Computed values

At the DFT (r2SCAN) level, Ti2Mo2C3 (space group R-3m, No. 166) shows a ΔH_f of -0.63 eV per atom. According to r²SCAN+rVV10, CrZr2AsSe4 (space group P3m1) has a ΔH_f of -1.22 eV per atom. At the DFT (r2SCAN) level, Ba12Sr3Mg (space group P4/mmm, No. 123) shows a ΔH_f of 0.02 eV per atom. According to HSE06+D3, CuCdGaS3 (space group C222_1, No. 20) has a ΔH_f of -0.71 eV per atom. According to DFT (PBEsol), antiperovskite Mn3PtN (space group Pm-3m, No. 221) (remark: not the ground state) has a ΔH_f of -0.31 eV per atom. According to hybrid DFT (HSE06), KNdTe2 (space group R-3m, No. 166) has a ΔH_f of -1.65 eV per atom. At the DFT (r2SCAN) level, Sc3SeS2 (space group Immm) shows a ΔH_f of -2.00 eV per atom. According to PBEsol+D3(BJ), Si5GeSn4 (space group I-4m2, No. 119) has a ΔH_f of 0.15 eV per atom. At the DFT (r2SCAN) level, La2CuPdO6 (space group P2_1/c, No. 14) shows a ΔH_f of -2.23 eV per atom. At the HSE06+D3 level, Bi2Se2S (space group R-3m) shows a ΔH_f of -0.42 eV per atom. According to DFT (PBEsol), LaCuS2 (space group P6_3/mmc, No. 194) has a ΔH_f of -1.30 eV per atom. At the DFT (r2SCAN) level, Cs3Au3Bi2 (space group R-3m, No. 166) shows a ΔH_f of -0.48 eV per atom. According to MACE-MPA-0 (machine-learned potential), AuSn (space group P6/mmm, No. 191) (remark: doubtful: it relaxed to a cell whose proportions differ from the given one's by over 8%) has a ΔH_f of 0.00 eV per atom. In experiments on AuSn (P63/mmc), the formation enthalpy is -30.8 kJ/mol (solution calorimetry). According to hybrid DFT (HSE06), KGaO2 (space group I-42d, No. 122) has a ΔH_f of -1.94 eV per atom. According to SCAN, Fe5Ge (space group P-3m1) (remark: doubtful: it includes the strain energy of another functional's geometry) has a ΔH_f of -0.13 eV per atom. At the DFT (r2SCAN) level, Mg6RhIn (space group R-3m, No. 166) shows a ΔH_f of -0.18 eV per atom. According to MS1, PdAuPtSn2 (space group P3m1, No. 156) has a ΔH_f of -0.42 eV per atom. At the DFT (PBEsol) level, LaCoSnN (space group P4/nmm) shows a ΔH_f of -0.63 eV per atom. According to hybrid DFT (HSE06), spinel CdCr2S4 (space group Fd-3m) has a ΔH_f of -1.01 eV per atom. According to DFT (r2SCAN), CaRuPb2O6 (space group R-3, No. 148) has a ΔH_f of -1.60 eV per atom. At the r²SCAN+rVV10 level, C6H5AsN2S2 (space group P-1, No. 2) shows a ΔH_f of 0.15 eV per atom. According to DFT (r2SCAN), γ-Mo4O11 (space group Pnma, No. 62) has a ΔH_f of -2.11 eV per atom. Experimentally, Mo4O11 (phase not stated) has a formation enthalpy of -2809.3 kJ/mol (298 K). At the RPA@r²SCAN level, ScHfNO2 (space group I2_12_12_1, No. 24) shows a ΔH_f of -2.91 eV per atom. At the r²SCAN+rVV10 level, WSe3 (space group P2_1/m, No. 11) shows a ΔH_f of -0.25 eV per atom.